Calculated properties

[HSE] C8H12O8Si (space group P-42_1c): calculated band gap = 6.52 eV
[HSE] F4Fe3O2 (space group C2/m): calculated band gap = 1.37 eV
[HSE] copper manganese platinum oxide CuMnPtO6 (space group P-31c): calculated band gap = 0.15 eV
[DD-r²SCANH with spin-orbit coupling] bismuth tantalum oxide BiTaO4 (space group P-1): calculated band gap = 4.30 eV [lab value: band gap 2.77 eV (powder, UV-visible diffuse reflectance)]